Ca2Au2PAs in P3m1, at 4 GPa by MACE-MPA-0 (machine-learned potential) (remark: doubtful) → lowest optical phonon at the zone centre (negative if imaginary) 40.10 cm⁻¹
KLu2CuS4 in Cmcm, orthorhombic by r2SCAN → quadrupole coupling size (Lu) 218 MHz, highest NQR line (Lu) 46.4 MHz, field gradient Vzz (Cu) -2.77 ×10²¹ V/m², field gradient's asymmetry (Cu) 0.97, quadrupole coupling size (Cu) 14.7 MHz, highest NQR line (Cu) 8.46 MHz
La4O in Pm-3m, cubic, -1.6% (110) biaxial strain by HISS → lowest optical phonon at the zone centre (negative if imaginary) 71.65 cm⁻¹
CaCoGa in P4/nmm, tetragonal by r2SCAN → states at the Fermi level 0.47 per eV per atom
TcC3O3Cl in I-43m, cubic by r²SCAN+rVV10 → nearest neighbours (C–O) 1.15 Å, nearest neighbours (Tc–C) 1.89 Å, nearest neighbours (Tc–Cl) 2.57 Å
KAg5Cl8 in P-1, triclinic by HSE06 → sizes of the largest moments within atomic spheres (Ag) 0.31 μB, sizes of the largest moments within atomic spheres (Cl) 0.13 μB
CdGe6Te7 in R3, rhombohedral, temperature: 600, bands: hse06, carriers: holes, doping: 19 by AMSET without the carriers' screening of phonons (r²SCAN's bands fitted to HSE06's, with spin-orbit coupling) → rate at which polar phonons scatter holes in the pure crystal at 600 K 48.7 per ps, Seebeck coefficient with 10¹⁹ holes per cm³ at 600 K by AMSET 402 μV/K
NbPd6Zn in P4/mmm, tetragonal by r2SCAN → plasma energy (a) 3.8 eV, plasma energy (c) 2.6 eV
Fr2CuF6 in Fm-3m, cubic, neutral interstitial H (H_i), 36-atom simulation cell, with respect to the elemental phases by PBEsol (remark: doubtful: the cell isn't fully relaxed) → defect formation energy 1.82 eV
AgHgAsS3 in Cc by r²SCAN+rVV10 → volume 21.9 Å³ per atom [experimental value: volume = 21.86 Å³/atom (diffraction)]
Ag2AuTlTiS4 in P-42m, tetragonal by PBEsol → lowest optical phonon at the zone centre (negative if imaginary) 27.96 cm⁻¹
PdSe6I2 in P-1 by PET-OMat-S+D3(BJ) (machine-learned potential) (remark: doubtful: it relaxed to a cell whose proportions differ from the given one's by over 8%) → volume 27.3 Å³ per atom
AuAsOS in P21, monoclinic by r2SCAN → mean electron mass 0.98 electron masses
SnSTe in P63mc, +2% uniaxial strain along [1-100], other dimensions held by mBEEF → density of states within about 0.2 eV of the Fermi level 0.158 states/eV per atom
Zr2Pd3Ag in P4mm, tetragonal by r2SCAN → elastic constant (C11) 200 GPa, elastic constant (C12) 143 GPa, elastic constant (C13) 108 GPa, elastic constant (C33) 253 GPa, elastic constant (C44) 58.6 GPa, elastic constant (C66) 93.8 GPa
Mn3Pt12Zn in P4/mmm, tetragonal by r2SCAN → net moment 0.85 μB per atom
HfRh5Zn2 in I4/mmm, tetragonal by r2SCAN → resistivity times mean free path along worst axis 16.5 ×10⁻¹⁶ Ω m²
CsLi2I3 in P-4m2, tetragonal by PBEsol → shear modulus (Hill average) 6.53 GPa, Young's modulus (Hill average) 17.09 GPa, elastic constant C11 24.76 GPa, elastic constant C12 7.71 GPa, elastic constant C13 12.01 GPa
Zr8Si in I4/mmm, tetragonal by r2SCAN → mean Bader charge (Zr) 0.23 e, mean Bader charge (Si) -1.81 e
Y6Rh5Cu in Cmmm by r2SCAN → states at the Fermi level 0.52 per eV per atom
BaRuRhP2 in I-4m2, tetragonal, (100) face, 5.9 Å thick by HSE06 → density of states within about 0.2 eV of the Fermi level 0.454 states/eV per atom
WB2(0001) [P63/mmc]/CaMg2Bi2(0001) [P-3m1] interface by r²SCAN+rVV10 → shortest distance across 2.87 Å, interface dipole 2.12 eV
Co4PtPd3 in R3m, rhombohedral by MACE-MPA-0 (machine-learned potential) → shear modulus (Hill average) 77.51 GPa, Young's modulus (Hill average) 204.4 GPa, elastic constant C11 318.6 GPa, elastic constant C12 138.0 GPa, elastic constant C13 113.6 GPa, elastic constant C33 323.7 GPa
columbite-type magnesium metavanadate in Pbcn, orthorhombic, interstitial H (H_i) by r²SCAN with HSE06 band edges → zero phonon line (hole capture at charge 0) 2.61 eV, relaxation energy (hole capture at charge 0) 0.87 eV, mean phonon energy (hole capture at charge 0) 85 meV, lower bound on the Huang Rhys factor (hole capture at charge 0) 10.2, classical barrier to nonradiative capture (hole capture at charge 0) 0.88 eV, emission peak if radiative (hole capture at charge 0) 1.75 eV
Cs4Rb2Zn2O5 in C2/m by r2SCAN → mean Bader basin volume (Cs) 35.2 Å³, mean Bader basin volume (Rb) 25.5 Å³, mean Bader basin volume (Zn) 15.6 Å³, mean Bader basin volume (O) 18.4 Å³
Zn3ScAlS6 in R3m, rhombohedral by PET-OMAD-S+D3(BJ) (machine-learned potential) → lowest optical phonon at the zone centre (negative if imaginary) 39.54 cm⁻¹
Ca4As2O(001) [I4/mmm]/Ca2AsI(10-14) [R-3m] interface by r²SCAN+rVV10 → work of separation 1.13 J/m², shortest distance across 2.82 Å, interface dipole -0.512 eV
BaSbO2Cl in Cmcm, orthorhombic, substitutional F impurity at the O site (F_O) by r²SCAN with HSE06 band edges (remark: further charges may be stable) → zero phonon line (hole capture at charge -1) 2.58 eV, relaxation energy (hole capture at charge -1) 1.56 eV, emission peak if radiative (hole capture at charge -1) 1.02 eV, emission width at 300 K (hole capture at charge -1) 0.70 eV
V4SiC3 in P63/mmc, hexagonal by r2SCAN → volume 10.1 Å³ per atom
Mg3MoN4 in C2/m, monoclinic, conduction electrons by r²SCAN+SOC → highest power factor over relaxation time (300 K) 8.2 ×10¹⁰ W/(m K² s), highest power factor over relaxation time (600 K) 21 ×10¹⁰ W/(m K² s), highest power factor over relaxation time (900 K) 28 ×10¹⁰ W/(m K² s)
Y2ZrAs3 in I4/mmm, tetragonal by PBEsol → elastic constant C33 244.7 GPa, elastic constant C44 42.43 GPa, Poisson's ratio (Hill average) 0.237, longitudinal speed of sound in a polycrystal 5.390 km/s, transverse speed of sound in a polycrystal 3.164 km/s, elastic Debye temperature 371.5 K
beta-V2O5 in P21/m by r²SCAN+SOC → undoped conductivity over relaxation time (900 K) 0.00023 ×10¹⁸ per Ω m s